Calculated properties

- TmNiAl2 [Cmcm]: PBE (remark: 4f moments left out) net moment 0.0 μB per atom
- SnSi3 [P-4m2, No. 115]: HSE06 calculated band gap 0.8 eV
- Cs3Bi [Fm-3m, No. 225]: PBE density 4.70 g/cm³, energy above competing phases 27 meV/atom, cohesive energy 1.49 eV/atom [measured: density = 4.92 g/cm³ (β)]
- sulvanite Cu3NbSe4 [P-43m]: r2SCAN (remark: without LO-TO splitting) top optical phonon 316 cm⁻¹
- face-centered cubic Al: LDA density of states within about 0.2 eV of the Fermi level 0.392 states/eV per atom, mean Fermi velocity 15.13 10⁵ m/s, Drude plasma energy (mean over directions) 12.59 eV, resistivity times mean free path, ρλ (mean over directions) 4.932 10⁻¹⁶ Ω m² [measured: plasma energy = 14.75 eV (fcc, optical), product of resistivity and mean free path = 7.6 10⁻¹⁶ Ω m² (single crystal, by Fuchs' model, residual resistivity against thickness)]
- L12 LiAl3: PBE bulk modulus 64 GPa
- NaAs2F7 [Pnnm, No. 58]: r2SCAN+rVV10 density 3.50 g/cm³, energy above competing phases 24 meV/atom, cohesive energy 3.77 eV/atom
- BeHgS2 [R3m, No. 160]: HSE06@PBE calculated band gap 1.9 eV
- AlH3 [R-3c, No. 167], (10-10) plane strained biaxially by -1%: PBEsol shear modulus (Hill average) 50.48 GPa, Young's modulus (Hill average) 109.2 GPa, energy relative to the unstrained cell 1.136 meV/atom, mean in-plane stress, positive in tension -1.284 GPa, Poisson's ratio (Hill average) 0.081
- Hg2NiWO6 [P-1, No. 2]: r2SCAN+U density 8.38 g/cm³, energy above competing phases 140 meV/atom
- 1T-TiSe2 [P-3m1]: r2SCAN+D4 density 5.10 g/cm³, energy above competing phases -42 meV/atom, states at Fermi level 0.16 per eV per atom [measured: density = 5.26 g/cm³ (hexagonal)]
- tetragonal chalcocite (Cu2S): r2SCAN bulk modulus 103 GPa
- SnP2Se6 [R3, No. 146]: r2SCAN+rVV10 density 4.64 g/cm³, cohesive energy 3.21 eV/atom
- Zr2Re3Fe [R-3m, No. 166]: r2SCAN net moment 0.5 μB per atom
- Li3Pt2 [R-3m, No. 166]: PBE volume 15 Å³ per atom
- CuZnSe2 [I-42d]: anisotropic Eliashberg theory in PBEsol superconducting temperature by anisotropic Eliashberg theory 0.3 K
- Na5Ge(PO4)3 [R32, No. 155]: r2SCAN density 3.20 g/cm³, energy above competing phases 2 meV/atom, cohesive energy 4.88 eV/atom
- SnS doped to 10^19.43 atoms/cm³ with sodium and to 10^19.4 atoms/cm³ with lead (grown at 300 °C, anion share 1): r2SCAN (remark: in holes, at the solubility limit) log10 of the doping limit per cm³ 20.10
- HfZnAl [Imma, No. 74]: r2SCAN energy of formation -0.4 eV per atom
- Li3(N3)Br2 [C2/m, No. 12]: r2SCAN volume 20 Å³ per atom
- Bi2O3 [Cmc21, No. 36]: r2SCAN calculated band gap 1.8 eV [measured: Bi2O3 (α, monoclinic, P21/c): band gap = 2.8 eV]
- Pd2CuZn [P4/mmm, No. 123]: r2SCAN net moment 0.0 μB per atom
- AlBAs2 [R3m, No. 160], at p = 20 GPa: PBEsol lowest optical phonon at the zone centre (negative if imaginary) 44.75 cm⁻¹
- BiCl3 [R-3, No. 148]: the Bethe-Salpeter equation (on r2SCAN's bands) binding energy of the lowest singlet exciton by the Bethe-Salpeter equation 1.055 eV, height of the first bright exciton above the lowest singlet 394 meV, total oscillator strength of the first bright exciton 0.20 per nm³, height of the lowest singlet exciton above the lowest triplet 230.7 meV